Calculated properties

Na3PdGa3O8 [R-3m] / DFT (r2SCAN) / dNN(Ga–O) 2.01 Å / dNN(Pd–O) 2.01 Å / dNN(Na–O) 2.37 Å
hcp nickel [P63/mmc] / rMS-RPBEl / mean density of states in a window of roughly ±0.4 eV centred on EF 1.301 states/eV per atom / near-EF spin polarization -72.62 % / largest atomic spin magnetic moment 0.683 μB [expt.: Ni (Fm-3m): ordered moment = 0.62 μB (for Ni, neutron scattering)]
Rb5LiNiSi2O8 [C2/c] / r²SCAN+U / E_f -2.3 eV/atom
MgAlIn2 [I-4m2], biaxially strained by +1.5% in the (001) plane / DFT (LDA) (remark: doubtful) / E_strain 1.962 meV/atom